Measured properties

- Lu2Fe3O7 (hexagonal layered, P63/mmc, Z = 2, ceramic, powder X-ray diffraction): unit cell volume (experimental) 294 Å³
- Rh2As (α, anti-CaF2 type (C1), Fm-3m, Z = 4): unit cell volume (experimental) 182.8 Å³
- CsMgCl3 (hexagonal, CsNiCl3 type, P63/mmc, Z = 2, single crystal, X-ray diffraction): unit cell volume (experimental) 283.1 Å³
- ZnBaLa2S5 (tetragonal, I4/mcm, 36 atoms per cell): unit cell volume (experimental) 871.1 Å³
- LaOF (R-3m, hexagonal axes, Z = 6, powder X-ray diffraction): unit cell volume (experimental) 287.4 Å³
- Cu2H2Se2O7 (P21/c, 52 atoms per cell, diffraction): unit cell volume (experimental) 616.3 Å³
- CeFe4As12 (filled skutterudite, Im-3, Z = 2): unit cell volume (experimental) 570.9 Å³
- Na3InBi2 (P21/c, 72 atoms per cell, diffraction): unit cell volume (experimental) 2178 Å³
- Al2P3H3O9 (P63/m, Z = 2, 291 K, diffraction): unit cell volume (experimental) 382.7 Å³
- Ho3NiGe2 (Pnma, 24 atoms per cell, polycrystal, 298 K, powder X-ray diffraction): unit cell volume (experimental) 523.1 Å³
- MnRh (β, CsCl type, Pm-3m, 2 atoms per cell): unit cell volume (experimental) 28.21 Å³
- MgPtSb (filled zincblende type, F-43m, 12 atoms per cell): unit cell volume (experimental) 245.7 Å³